Calculated properties

With r2SCAN, we obtain for SrZrTaIr2 (No. 119) an ε′(633 nm) of 3.2 and an imaginary part of the dielectric constant at a wavelength of 633 nm of 13.
Calculations on BaAu2F8 (I-4) with r2SCAN yield an electronic contribution to the dielectric constant of 2.59, an ionic dielectric constant ε_ion of 3.32, a RI of 1.61, a birefringence magnitude of 0.100, a sub-bandgap reflectance of 0.055 and an electronic contribution to the polarizability of 14.9 Å³ per formula unit.
With r2SCAN, we obtain for ordered Cs0.9375Na0.0625Au (No. 225) a volume per atom of 37.9 Å^3/atom.
With r2SCAN + spin-orbit coupling, we obtain for CaMgTe2 (R-3m) a Seebeck coefficient α at 900 K without doping of -327 μV/K.
Calculations on Pt7Al (No. 225) with HSE06 (remark: doubtful: the average over energy may be far from the value at the Fermi level itself, and can even change the other way) yield a near-Fermi-level density of states (DOS, window half-width ≈ 0.2 eV) of 0.861 states/eV per atom.
With r2SCAN, we obtain for CuGaSe2 (I-42d) (on the lattice of CuInSe2) an average nearest-neighbor distance ⟨dNN⟩ of 2.517 Å and a ⟨dNN⟩ (Ga site, 4-fold coordination) of 2.518 Å.
Calculations on the Zn3(AsO4)2(001) surface (No. 14) (top layer a half layer of Zn, then O, from the bulk band edges) with HSE06 yield a surface electron affinity (EA) of 3.88 eV.
Calculations on Y5CuAg4 (No. 123) with r2SCAN (remark: metallic, and in good metals electrons carry most of the heat) yield a B/G ratio of 2.31, a longitudinal wave velocity of 4.13 km s⁻¹, a transverse sound velocity of 2.16 km s⁻¹, an average sound velocity of 2.42 km s⁻¹, a Debye temp. of 253 K and a κ_min of 0.58 W/(m K).
With r2SCAN, we obtain for Hg2GeO4 (No. 70) a volume per atom of 14.8 Å^3/atom. Experiment gives Hg2GeO4 (Fddd) a volume of 14.35 Å³/atom (diffraction).
Calculations on ordered Sr0.75Ca0.25S (No. 65) (for T = 300 K) with r2SCAN+rVV10 yield a wavenumber below which vibrational modes carry 50% of the heat current of 56 cm⁻¹ and a wavenumber below which vibrational modes carry 90% of the heat current of 140 cm⁻¹.
Calculations on Cs2Li2HfSe4 (No. 21) with PET-MAD-S 1.6 (machine-learned potential) yield an E_f of -1.54 eV per atom.
With r2SCAN+rVV10, we obtain for NiBr2F8 (No. 2) a Vzz at the Ni nucleus of 5.52 ×10²¹ V/m², a quadrupole asymmetry parameter for nickel of 0.60, a Ni NQCC (absolute value) of 21.6 MHz, a highest ν_NQR(Ni) of 11.4 MHz, a Vzz at the Br nucleus of -158 ×10²¹ V/m² and a quadrupole asymmetry parameter for bromine of 0.05.